First-principles data

crystal	symmetry	case	theory	remark	result	expt.
SnRh2As	No. 31	-	r²SCAN	-	formation energy per atom -0.53 eV per atom	-
ZrO2	No. 29	-	PBEsol	-	one-third of the trace of the high-frequency dielectric tensor 5.521; long-wavelength refractive index n_∞ averaged over polarisation directions 2.350	ZrO2 (phase not stated): electronic permittivity = 4.8 (from refractive index squared), refractive index = 2.13
SnScCuTe3	No. 62	-	r2SCAN+rVV10	-	Cu 3d electron count per atom (filled states) 9.8; normalized first moment of the occupied Cu 3d projected density of states about the VBM -2.61 eV; Sc 3d electron count per atom (filled states) 1.8; normalized first moment of the occupied Sc 3d projected density of states about the VBM -2.47 eV; Sn 5s electron count per atom (filled states) 1.9; normalized first moment of the occupied Sn 5s projected density of states about the VBM -6.44 eV	-
BeZn4S3Te2	R3m	-2% biaxial strain in the (10-10) plane	HSE06	-	calculated minimum direct band gap 1.341 eV; elastic strain energy 6.239 meV per atom; average of the two in-plane principal stresses (tension taken as positive) -2.208 GPa	-
C6H12MgO14P2	P-1	holes	HSE06 + spin-orbit coupling	The holes are so heavy that they may hop rather than move in bands, which the calculation assumes	maximum PF/τ at 300 K 4.6 ×10¹⁰ W/(m K² s); maximum PF/τ at 600 K 5.9 ×10¹⁰ W/(m K² s); maximum PF/τ at 900 K 5.3 ×10¹⁰ W/(m K² s)	-
GeVO5P	No. 2	-	r2SCAN+U	-	closest P–O contact distance 1.52 Å; closest Ge–O contact distance 1.87 Å; closest V–O contact distance 1.96 Å	-
RuBaO3	No. 11	-	r²SCAN	-	atomic volume 14.7 Å3/atom	RuBaO3 (R-3m): volume = 13.78 Å³/atom (diffraction)
Sr2Ag2In	C2/c	-	r²SCAN	-	In-site V_zz -1.37 ×10²¹ V/m²; EFG asymmetry (In) 0.09; absolute value of the nuclear quadrupole coupling constant of indium 25.5 MHz; maximum indium nuclear quadrupole resonance (NQR) frequency 4.25 MHz	-
ZnIrBa2N	No. 123	-1% uniaxial deformation along [110]	HSE06	-	calculated band gap E_g 0.00 eV	-
AlB2-type ThSi2	-	-	r²SCAN	-	electronic density of states near the Fermi level (within about 0.2 eV) 0.451 states/eV per atom; mean Fermi velocity ⟨v_F⟩ 6.699 10⁵ m/s	-
MnTiAs	No. 62	-	r²SCAN	-	second-order elastic constant C11 212 GPa; second-order elastic constant C12 84.0 GPa; second-order elastic constant C13 47.7 GPa; second-order elastic constant C22 188 GPa; second-order elastic constant C23 66.1 GPa; second-order elastic constant C33 230 GPa	-
AlCo/a-SiO2	-	-	r²SCAN	a learned potential made the glass	WF_eff 4.09 eV; vacuum work function of the separated metal slab 4.19 eV; ideal work of separation with unrelaxed surfaces 0.539 J m⁻²	-